DFT results

Crystal & Space group & Case & Theory & Remark & Computed optical gap [eV] & observed \\
\hline
BaLa₂In₂S₇ & Pbam, no. 55 & at the r2SCAN geometry & G0W0 and the Wannier-Mott model, for the lowest exciton, which may be dark or indirect & with the binding by the Wannier–Mott model & 2.54 & - \\
delta-NaAsSe₂ & - & structure from r2SCAN with the rVV10 vdW correction & r2SCAN+rVV10 with independent particles and HSE06's gap, where absorption reaches 1 per μm & - & 1.79 & NaAsSe2 (Pc): band gap 1.75 eV (powder, optical absorption edge) \\